Mn2CrRuO6 (R3) by r2SCAN+U => theoretical smallest valence-to-conduction band separation at the same k-point 0.68 eV
K3NbTe3Se (Pnma) by r2SCAN+rVV10 => lowest zone-centre optical mode frequency 28 cm^-1, max. Gamma-point phonon frequency (incl. LO/TO splitting) 330 cm^-1
CdHgSe2 (P-4m2) by GGA-PBE => formation energy per atom -0.4 eV/atom
TiW2NiB3 (C2/m) by r2SCAN+rVV10 => density 11.79 g/cm3, atomisation energy per atom 7.13 eV/atom, N(EF) 0.373 per eV per atom
CdZnTe2 (P-4m2) by WC => electron effective mass 0.07 m_e
Ce2Mg8As7 (R-3m) by r²SCAN (remark: the magnetic order is undecided) => site magnetic moment (max.) 1.02 μB, magnetisation μ0M 0.00 T, absolute spin polarisation at the Fermi level 0.0 %, FM stabilisation energy against the most favourable competing order -2 meV per magnetic atom
BiCl3 (P-1) by HSE => theoretical Eg 4.1 eV
CaTaO3(OH) (Pc) by HSE => theoretical smallest valence-to-conduction band separation at the same k-point 4.66 eV, bandgap calculated with spin–orbit coupling (SOC) 4.63 eV
ScAlN2 (P3m1), +1.2% biaxial strain in the (0001) plane by GGA-PBEsol => theoretical Eg^dir 3.156 eV
Ba2FeNbO6 (Fm-3m) by r²SCAN => formation energy per atom -2.9 eV/atom
HgIBr (Cmc21) by HSE => theoretical smallest valence-to-conduction band separation at the same k-point 2.90 eV [measured: HgIBr (alloy, Cmc21): band gap = 2.7 eV (approximate absorption edge from UV-vis diffuse reflectance)]
galena (PbS) by r²SCAN => volume per atom 27 A^3/atom [measured: volume = 26.15 Å³/atom (diffraction)]
Bi2CoAlO6 (R3) by r2SCAN+U (remark: without LO-TO splitting) => highest optical phonon frequency at Γ 718 cm^-1
chalcopyrite-type LiPN2, +2% uniaxial strain along [100], other dimensions held by GGA-PBEsol => electron effective mass 0.45 m_e
MgZnO2 (P3m1) by GGA-PBE => harmonic mean of the directional hole effective masses 0.896 m_e
TaNbRu2 (P4/mmm) by GGA-PBEsol (remark: without LO-TO splitting) => highest optical phonon frequency at Γ 205 cm^-1